Calculated properties

Calculations on Zr5Bi (Cmmm) with DFT (r2SCAN) yield a shear modulus of 30.5 GPa, a Young's modulus of 82.5 GPa, a Poisson ratio of 0.35, a density of 7.89 g/cm³, a hydrostatic bulk modulus of 94.0 GPa and a universal anisotropy index of 6.7. Calculations on BaIr2 (P6/mmm) with DFT (r2SCAN) yield a shear modulus of 34.3 GPa, a Young's modulus of 92.5 GPa, a Poisson ratio of 0.35, a density of 11.1 g/cm³, a hydrostatic bulk modulus of 91.2 GPa and a universal anisotropy index of 1.2. Calculations on Sc4Ga3 (R-3) with DFT (r2SCAN) yield a shear modulus of 40.1 GPa, a Young's modulus of 103 GPa, a Poisson ratio of 0.28, a density of 4.74 g/cm³, a hydrostatic bulk modulus of 79.2 GPa and a universal anisotropy index of 1.4. With DFT (r2SCAN), we obtain for Mg2NbRh4In (P4/mmm) a shear modulus of 73.4 GPa, a Young's modulus of 193 GPa, a Poisson ratio of 0.31, a density of 9.00 g/cm³, a hydrostatic bulk modulus of 170 GPa and a universal anisotropy index of 0.61. Calculations on rock-salt YS (Fm-3m) with DFT (r2SCAN) yield a shear modulus of 49 GPa and a Young's modulus of 126 GPa. In the lab, it shows a shear modulus of 48.9 GPa (from the elastic constants, on a single crystal) and a Young's modulus of 125.5 GPa (single crystal, isotropic average of ultrasonic single-crystal elastic constants). With DFT (r2SCAN), we obtain for Cs2Rb2IrO4 (C2/m) a shear modulus of 14.5 GPa, a Young's modulus of 37.1 GPa, a Poisson ratio of 0.28, a density of 5.58 g/cm³, a hydrostatic bulk modulus of 24.8 GPa and a universal anisotropy index of 1.2. With DFT (r2SCAN), we obtain for Ir2Pd3 (R-3m) a shear modulus of 100 GPa, a Young's modulus of 264 GPa, a Poisson ratio of 0.32, a density of 16 g/cm³, a hydrostatic bulk modulus of 247 GPa and a universal anisotropy index of 0.75. Calculations on Ti2CrIn (P4/mmm) with DFT (r2SCAN) yield a shear modulus of 66.6 GPa, a Young's modulus of 169 GPa, a Poisson ratio of 0.27, a density of 6.61 g/cm³, a hydrostatic bulk modulus of 122 GPa and a universal anisotropy index of 0.32. Calculations on Mg4RhIrSi2 (P-6m2) with DFT (r2SCAN) yield a shear modulus of 71.4 GPa, a Young's modulus of 176 GPa, a Poisson ratio of 0.23, a density of 5.60 g/cm³, a hydrostatic bulk modulus of 100 GPa and a universal anisotropy index of 0.32. Calculations on Zr2TiS6 (C2/m) with r2SCAN+rVV10 yield a shear modulus of 26.3 GPa, a Young's modulus of 64.4 GPa, a Poisson ratio of 0.22, a density of 3.59 g/cm³, a hydrostatic bulk modulus of 30.0 GPa and a universal anisotropy index of 5.1. Calculations on KSrPtRuO6 (P21/m) with DFT (r2SCAN) yield a shear modulus of 22 GPa and a Young's modulus of 57 GPa. Calculations on In2AlVO6 (R3) with r2SCAN+U yield a shear modulus of 75.0 GPa, a Young's modulus of 199 GPa, a Poisson ratio of 0.33, a density of 6.23 g/cm³, a hydrostatic bulk modulus of 189 GPa and a universal anisotropy index of 0.57. Calculations on Ba2CuO2I (P21/m) with r2SCAN+U+rVV10 yield a shear modulus of 12 GPa and a Young's modulus of 33 GPa. Calculations on LuNi5 (P6/mmm) with DFT (r2SCAN) yield a shear modulus of 84 GPa and a Young's modulus of 216 GPa. Calculations on Ca2LaS3 (P-3m1) with DFT (r2SCAN) yield a shear modulus of 42.8 GPa, a Young's modulus of 106 GPa, a Poisson ratio of 0.24, a density of 3.65 g/cm³, a hydrostatic bulk modulus of 67.6 GPa and a universal anisotropy index of 0.67. With DFT (r2SCAN), we obtain for AuSi (Cmcm) a shear modulus of 29.4 GPa, a Young's modulus of 76.5 GPa, a Poisson ratio of 0.30, a density of 8.49 g/cm³, a hydrostatic bulk modulus of 29.6 GPa and a universal anisotropy index of 7.9. With DFT (r2SCAN), we obtain for hexagonal Laves phase HoOs2 a shear modulus of 49.5 GPa, a Young's modulus of 139 GPa, a Poisson ratio of 0.40, a density of 17.1 g/cm³, a hydrostatic bulk modulus of 230 GPa and a universal anisotropy index of 0.07. Calculations on Ca2CoCuN (P4/mmm) with DFT (r2SCAN) yield a shear modulus of 44.1 GPa, a Young's modulus of 111 GPa, a Poisson ratio of 0.26, a density of 4.12 g/cm³, a hydrostatic bulk modulus of 72.5 GPa and a universal anisotropy index of 1.5. Calculations on Cr2O3 (R-3c) with DFT (r2SCAN) yield a shear modulus of 118 GPa and a Young's modulus of 304 GPa. In the lab, it shows a shear modulus of 130 GPa (α-alumina structure, polycrystal, 300 K) and a Young's modulus of 283 GPa (bulk oxide). Calculations on Sr2Rh3PdSn4 (P-4m2) with DFT (r2SCAN) yield a shear modulus of 17.1 GPa, a Young's modulus of 48.3 GPa, a Poisson ratio of 0.42, a density of 7.85 g/cm³ and a hydrostatic bulk modulus of 94.8 GPa. Calculations on Y3Ag3SnS8 (R-3m) with DFT (r2SCAN) yield a shear modulus of 18.8 GPa, a Young's modulus of 51.1 GPa, a Poisson ratio of 0.36, a density of 4.73 g/cm³, a hydrostatic bulk modulus of 59.3 GPa and a universal anisotropy index of 2.9. Calculations on C7H6Cl4N2O2 (Cc) with r2SCAN+rVV10 yield a shear modulus of 5.3 GPa, a Young's modulus of 14.2 GPa, a Poisson ratio of 0.33, a density of 1.80 g/cm³, a hydrostatic bulk modulus of 13.5 GPa and a universal anisotropy index of 2.3. Calculations on CaAuF4 (I4/mcm) with DFT (r2SCAN) yield a shear modulus of 30.6 GPa, a Young's modulus of 81.8 GPa, a Poisson ratio of 0.33, a density of 6.14 g/cm³, a hydrostatic bulk modulus of 80.8 GPa and a universal anisotropy index of 0.15. Calculations on SrCoNiGe2 (I-4m2) with DFT (r2SCAN) yield a shear modulus of 50.1 GPa, a Young's modulus of 122 GPa, a Poisson ratio of 0.21, a density of 6.51 g/cm³, a hydrostatic bulk modulus of 68.2 GPa and a universal anisotropy index of 0.79. Calculations on Ag2GaBS4 (I-4) with DFT (r2SCAN) yield a shear modulus of 22 GPa and a Young's modulus of 59 GPa. Calculations on SrAl2O4 (C2) with DFT (r2SCAN) yield a shear modulus of 46.6 GPa, a Young's modulus of 118 GPa, a Poisson ratio of 0.27, a density of 3.54 g/cm³, a hydrostatic bulk modulus of 83.8 GPa and a universal anisotropy index of 0.38. Calculations on SmCoSi3 (I4mm) with DFT (r2SCAN) yield a shear modulus of 78.1 GPa, a Young's modulus of 195 GPa, a Poisson ratio of 0.25, a density of 6.14 g/cm³, a hydrostatic bulk modulus of 129 GPa and a universal anisotropy index of 0.01. Calculations on LaNi3Al2 (P6/mmm) with DFT (r2SCAN) yield a shear modulus of 61.3 GPa, a Young's modulus of 157 GPa, a Poisson ratio of 0.28, a density of 6.53 g/cm³, a hydrostatic bulk modulus of 120 GPa and a universal anisotropy index of 0.07. Calculations on Mg2Au3 (I4/mmm) with DFT (r2SCAN) yield a shear modulus of 30 GPa and a Young's modulus of 82 GPa. With r2SCAN+U+rVV10, we obtain for Cu6MoO8 (R-3) a shear modulus of 38 GPa and a Young's modulus of 106 GPa. Calculations on Hf3Ni2Pd2As4 (Pm) with DFT (r2SCAN) yield a shear modulus of 62.9 GPa, a Young's modulus of 164 GPa, a Poisson ratio of 0.31, a density of 10.4 g/cm³, a hydrostatic bulk modulus of 141 GPa and a universal anisotropy index of 0.12. Calculations on NbIr5Al4 (P4/mmm) with DFT (r2SCAN) yield a shear modulus of 146 GPa, a Young's modulus of 369 GPa, a Poisson ratio of 0.26, a density of 13.9 g/cm³, a hydrostatic bulk modulus of 259 GPa and a universal anisotropy index of 0.05.